Calculated properties

Calculations on a (110)-oriented tetragonal GaRuSbO6 surface (space group P42nm, No. 102) (outermost layer 3 O, subsurface Ga2Ru2Sb2O6) with DFT (r2SCAN) yield a displacement of surface oxygen atoms away from the middle of the slab of 0.01 Å.
Calculations on MgHfTaN3 (space group P63mc) with DFT (r2SCAN) yield a mean atomic volume of 10.8 Å³/atom.
With DFT (r2SCAN), we obtain for V5Zn (space group Cmmm) a smallest vanadium–vanadium separation d_min of 2.54 Å and a nearest-neighbour V–Zn distance of 2.64 Å.
With DFT (r2SCAN), we obtain for triclinic K2PbO2 (potassium plumbite) (space group P-1, No. 2) a rigidity modulus of 13.2 GPa, an elastic modulus (E) of 33.5 GPa, a lateral contraction ratio ν of 0.27, a mass density of 4.69 g/cc, an incompressibility K of 23.4 GPa and a universal anisotropy factor AU of 0.44.
Calculations on orthorhombic Sc4C2Se (space group Cmcm, No. 63) with DFT (r2SCAN) yield a heat of formation of -1.03 eV atom⁻¹.
With hybrid DFT (HSE06), we obtain for M'-type gadolinium tantalate a computed energy gap of 5.66 eV.
With r2SCAN+rVV10, we obtain for orthorhombic Ga4BiAs3 (space group Amm2, No. 38) a mean Bader basin volume V_Bader of Ga of 18.0 Å3, a mean Bader basin volume V_Bader of Bi of 35.5 Å3 and a mean Bader basin volume V_Bader of As of 29.8 Å3.
With DFT (r2SCAN), we obtain for trigonal Mg2GeO4 (magnesium orthogermanate) (space group P-3m1, No. 164) a mean atomic volume of 11.0 Å³/atom. In experiments on Mg2GeO4 (Fd-3m), the volume is 10.01 Å³/atom (diffraction).
With DFT (r2SCAN), we obtain for tetragonal Ti5MnCo4 (space group P4/mmm, No. 123) a number of 3d electrons per titanium atom in filled states of 2.9, a Ti 3d-band center vs. EF (occupied states) of -2.24 eV, a number of 3d electrons per manganese atom in filled states of 6.0, a Mn 3d-band center vs. EF (occupied states) of -1.41 eV, a number of 3d electrons per cobalt atom in filled states of 7.8 and a Co 3d-band center vs. EF (occupied states) of -2.58 eV.
With DFT (r2SCAN), we obtain for tetragonal CaYMg2 (space group P4/mmm, No. 123) a bulk modulus K of 34 GPa.
Calculations on monoclinic KBe2B3O7 (space group C2/c, No. 15) (at 300 K) with DFT (r2SCAN) yield a κ-weighted median phonon speed of 3.1 km s⁻¹.
With DFT (r2SCAN), we obtain for V2Co3Ni3 (space group Pmmm) an elastic stiffness C44 of 160 GPa, an elastic stiffness C55 of 160 GPa and an elastic stiffness C66 of 169 GPa.
Calculations on YCrSb3 (space group Pbcm) with DFT (r2SCAN) yield a heat of formation of -0.55 eV atom⁻¹.
Calculations on monoclinic Hf2NiSi (space group P21/m, No. 11) with DFT (r2SCAN) yield an elastic stiffness C44 of 117 GPa, an elastic stiffness C55 of 83.7 GPa, an elastic stiffness C66 of 105 GPa, an elastic stiffness C15 of -2.3 GPa, an elastic stiffness C25 of 12.5 GPa and an elastic stiffness C35 of -21.7 GPa.
With DFT (r2SCAN), we obtain for monoclinic Np2PuScP4 (space group P2/m, No. 10) a Js of 0.32 T.
With hybrid DFT (HSE06), we obtain for triclinic CoTi3V2(PO4)6 (space group P1, No. 1) a magnitude of the largest Co magnetic moment within atomic spheres of 2.62 Bohr magnetons and a magnitude of the largest V magnetic moment within atomic spheres of 2.32 Bohr magnetons.